SrEuI4 (P2/m) by r2SCAN+rVV10 → Bader volume averaged over Sr sites 20.4 Å^3, Bader volume averaged over Eu sites 22.3 Å^3, Bader volume averaged over I sites 55.0 Å^3
YSc3Cu4 (P4/mmm), point defect Hf_Sc (site 1 of 3), 1-in-12 replacement by DFT (LDA) (remark: doubtful: it includes the strain energy of another functional's geometry) → substitutional energy 0.32 eV
Ta2VTe4 (C2/m) by DFT-r2SCAN → max. atomic-sphere spin moment ms 2.36 Bohr magnetons
cubic CABB by optB88-vdW → second-order elastic constant C33 44.8 GPa, second-order elastic constant C44 7.5 GPa, second-order elastic constant C66 7.5 GPa; vs observed: C44 10.1 GPa (single crystal, 293 K, Brillouin light scattering)
Cs3Rb3BaI8 (R-3m) by r2SCAN+rVV10 → energy above the hull (EAH) 45 meV per atom, E_coh 3.03 eV per atom, ρ_calc 3.60 g cm⁻³, ΔHf (incl. SOC) -1.770 eV per atom
C14H15N5S (P-1) by r2SCAN+rVV10 → mean Bader charge on carbon atoms 0.22 e, mean Bader charge on hydrogen atoms 0.05 e, mean Bader charge on nitrogen atoms -0.82 e, mean Bader charge on sulfur atoms 0.23 e
MgFe2O4 (P2/m), Cd substituting for Fe, 1 in 8 by DFT-PBEsol → substitutional energy 1.88 eV
CrAlS3 (Cmc21) by optPBE-vdW → magnetic moment per atom 0.60 μB/atom
La2SrSnO6 (R-3) by DFT (LDA) (remark: without LO-TO splitting) → highest Γ-point phonon frequency 626 1/cm
HfNb3Ga2C2 (P3m1) by DFT-r2SCAN → density of states at the Fermi level with spin-orbit coupling 0.35 per eV per atom
Ag2AlBO4 (I-4), (101)-oriented surface, outermost layer BO, subsurface O, from the bulk band edges by DFT-r2SCAN → E_vac − E_CBM 5.68 eV
Ba3Rh2MoO9 (P63/mmc) by r2SCAN + SOC → spin splitting ΔEVB 0.00 meV, valence-band spin-splitting constant 0.00 eV Å, conduction band spin-splitting energy 0.00 meV, coefficient α of the linear-in-k spin splitting in the conduction band 0.00 eV Å
La6TeSe2S3 (C2/m) by r2SCAN+rVV10 → interband part of Im ε(ω) at a photon energy of 0.5 eV 87, interband part of Im ε(ω) at a photon energy of 0.75 eV 48, interband part of Im ε(ω) at a photon energy of 1 eV 22, interband part of Im ε(ω) at a photon energy of 1.25 eV 8.3, interband part of Im ε(ω) at a photon energy of 1.5 eV 4.7, interband part of Im ε(ω) at a photon energy of 2 eV 2.3
NbVGaC (P-3m1) by DFT-r2SCAN → Nb-4d N(EF) per eV per Nb atom 0.68, V-3d N(EF) per eV per V atom 1.31, Ga-4s N(EF) per eV per Ga atom 0.005, Ga-4p N(EF) per eV per Ga atom 0.16, C-2p N(EF) per eV per C atom 0.066
Rb2BiMoO4(PO4) (Ibca), temperature: 300 K by DFT-r2SCAN → median speed of heat-carrying phonons 1.6 km/s
RaMnO2 (P3121) by r2SCAN+U → magnetic moment per atom 0.00 μB/atom